[DFT-r2SCAN] TbCo3B2 (space group P6/mmm) (remark: 4f levels left out): calculated bandgap = 0.00 eV
[DFT-r2SCAN] Nb0.69Ta0.18Ti0.13O2.435 glass (remark: a learned potential made the glass): low-frequency dielectric constant = 22.971
[rev-vdW-DF2] potassium strontium antimonide (KSrSb) (space group P6_3/mmc), (11-20) face, 11.5 Å thin film (remark: doubtful: it includes the strain energy of another functional's geometry): specific surface energy = 0.56 J/m^2
[LAK] CdGeAs2 (space group P-4m2): enthalpy of formation = -0.10 eV/atom [expt.: CdGeAs2 (I-42d): formation enthalpy = -64.8 kJ/mol, or -0.168 eV/atom]
[DFT-r2SCAN] barium iridium phosphide (BaIr2P2) (space group C2/c): interband ε2 averaged over 800–2500 nm = 20
[GFN1-xTB (tight binding)] 4H-germanium carbide, -4.5% axial strain in the [0001] direction: cell volume per atom = 12.1 A^3/atom
[DFT-r2SCAN] SrLa3Mg4 (space group I4/mmm): theoretical density = 3.817 g/cc, mean nearest-neighbour (NN) spacing = 3.444 Å, unit-cell parameter a = 8.029 Å, lattice parameter c = 16.24 Å
[r2SCAN+rVV10] NiGeSe3 (space group C2/m), at 300 K: 50% thermal conductivity accumulation frequency at 100 nm grain size = 68 cm⁻¹, 90% thermal conductivity accumulation frequency at 100 nm grain size = 126 cm⁻¹
[r2SCAN+D3(BJ)-ATM] TiCuGa2 intermetallic (space group P4/mmm): enthalpy of formation = -0.42 eV/atom
[r2SCAN+U] Li2CoGaF8 (space group Cmmm): largest on-site spin moment (sphere-integrated) = 3.09 Bohr magnetons
[DFT-r2SCAN] RhPt2Cu (space group P4/mmm): σ_abs/V for a small spherical nanoparticle in water at λ = 400–700 nm = 12 μm²/μm³, σ_abs/V for a small spherical nanoparticle in water at λ = 700–1350 nm = 2.0 μm²/μm³
[DFT-r2SCAN] Ni2Pd8Ag intermetallic (space group C2/m): magnetic moment = 0.40 μ_B/atom
[r2SCAN+SOC] CuGeON (space group Pmc21) (remark: The undoped crystal's own electrons and holes change the coefficient by 10 μV/K or more up to 10¹⁸ per cm³ at 900 K, and the second set's often at heavier doping and lower temperature too. Those values hang on the gap, and on giving electrons and holes the same relaxation time. r2SCAN usually makes a gap too narrow. HSE06 gives these bands a gap of 2.30 eV): S_undoped(600 K) = -399 μV/K, S_undoped(900 K) = -280 μV/K
[DFT-r2SCAN] Al2GaNa4Si3O12Br (space group Cc), (11-1) face (remark: perhaps lowered by a distortion): specific surface energy = 1.17 J/m^2
[DFT-r2SCAN] calcium cerium rhenium hydride (CaCeReH6) (space group F-43m): Js = 0.12 T
[DFT-r2SCAN] lithium barium iron nitride (LiBa2Fe2N3) (space group C2/c), at a temperature of 300 K: phononic part of the thermal conductivity = 3.3 W/m·K, lattice thermal conductivity κ_pure of isotopically pure material = 3.4 W/m·K, lattice contribution to the thermal conductivity with 100 nm grains = 2.4 W/m·K, lattice thermal diffusivity (D_lat) = 1.7 mm²/s, CV/V = 2.00 MJ/(m³ K), heat-capacity-weighted relative anharmonic linewidth (% of phonon frequency) = 2.0
[DFT-r2SCAN] LaMgPt4 intermetallic (space group F-43m): λep = 0.54, Σλ_ν/λ for the three lowest phonon branches (ν = 1–3) = 59 %, superconducting critical temperature Tc = 0.64 K, anisotropic Tc = 0.72 K, Tc^McMillan = 0.74 K, Tc^AD = 0.76 K
[DFT-r2SCAN] YSc2In3 intermetallic (space group P4/mmm): d ln μ/d ln V of the magnetic moment μ = 2.04, hydrostatic bulk modulus = 67.3 GPa
[AMSET without the carriers' screening of phonons (r2SCAN's bands fitted to HSE06's, with spin-orbit coupling)] MoTe2 (molybdenum ditelluride) (space group P6_3/mmc): Fröhlich scattering fraction for holes in the impurity-free crystal at 600 K = 48 %, ratio of the maximum p-type power factor along the best axis to the worst-axis power factor at the same carrier concentration (AMSET, 600 K) = 7.6, p-type PF_max (AMSET, best axis, 600 K) = 169.3 μW/(cm K²), σ (p = 10¹⁹ cm⁻³, 600 K, AMSET) = 30 S/cm, hole mobility at p = 10¹⁹ cm⁻³ and 600 K (AMSET) = 19 cm2/V·s
[DFT-r2SCAN] Cu6PaO8Cl (space group Fm-3m): enthalpy of formation = -1.47 eV/atom
[r2SCAN+U] Zn3Mn6O16 (space group P21): cell volume per atom = 10.9 A^3/atom
[DFT-r2SCAN] hexagonal lithium iodate: single-crystal elastic constant C11 = 89.7 GPa, single-crystal elastic constant C12 = 34.2 GPa, single-crystal elastic constant C13 = 8.7 GPa, single-crystal elastic constant C33 = 56.4 GPa, single-crystal elastic constant C44 = 17.7 GPa [expt.: C11 = 83 GPa (α, hexagonal, single crystal, 293 K, ultrasonic), C12 = 39 GPa (α, hexagonal, single crystal, 293 K, ultrasonic), C13 = 20.8 GPa (α, single crystal), C33 = 56.7 GPa (point group 6, single crystal), C44 = 18 GPa (α, hexagonal, single crystal, 293 K, ultrasonic)]
[r2SCAN+rVV10 with HSE06 band edges] CdZnTe2 (space group R3m), Al on Zn's site, in the growth that favours it most: defect formation energy of the +1 charge state for EF at the valence band edge = -0.75 eV, defect formation energy of the 0 charge state for EF at the valence band edge = 0.92 eV, defect formation energy of the -1 charge state for EF at the valence band edge = 3.15 eV
[r2SCAN with HSE06 band edges] Sr6CaHfB6O18 (space group R-3), N_{O}, Wyckoff position 18f (0.04, 0.16, 0.38): E(+/0) - E_VBM = 0.63 eV, E_CBM - E(+/0) = 5.83 eV, E(0/−) - E_VBM = 2.35 eV, E_CBM - E(0/−) = 4.11 eV
[r2SCAN+U] nickel vanadium oxide (NiVO4) (space group Imma): K/G = 1.81, vl = 7.35 km/s, transverse sound velocity = 4.14 km/s, average sound speed v_avg = 4.61 km/s, ΘD = 639 K, theoretical minimum κL = 1.9 W/m·K
[HSE06+SOC] Pb2Te3 (space group C2/c): intrinsic Seebeck coefficient along the least conductive principal axis at 300 K = -445 μV/K, intrinsic Seebeck coefficient along the least conductive principal axis at 600 K = -179 μV/K, intrinsic Seebeck coefficient along the least conductive principal axis at 900 K = -92 μV/K
[r2SCAN+rVV10] CsNdZnTe3 (space group Cmcm): cell volume per atom = 37.1 A^3/atom [expt.: volume = 36.83 Å³/atom (153 K, diffraction)]
[derived from diffusion Monte Carlo on cohesion (with LDA's fixed nodes) and from the RPA on formation and cohesion (on r2SCAN's orbitals)] B3N3I2 (space group C2): cohesive-energy deficit in the random-phase approximation (RPA) = 0.31 eV/atom
[DFT-HSE06] rubidium cobalt hydride (Rb3CoH6) (space group Fm-3m) (remark: without LO-TO splitting): highest-frequency Γ mode without LO–TO splitting = 1780 cm⁻¹
[DFT-r2SCAN] Zn2Co5SiB2 (space group P4/mbm): magnetic moment = 0.00 μ_B/atom
[DFT-HSE06] Cs3AgCu2Cl8 (space group C2/m): highest Cu on-site moment magnitude within atom-centered spheres = 0.67 Bohr magnetons, highest Cl on-site moment magnitude within atom-centered spheres = 0.10 Bohr magnetons
[HLE16] Ge2O3 (space group R-3): CBM effective mass = 1.23 m0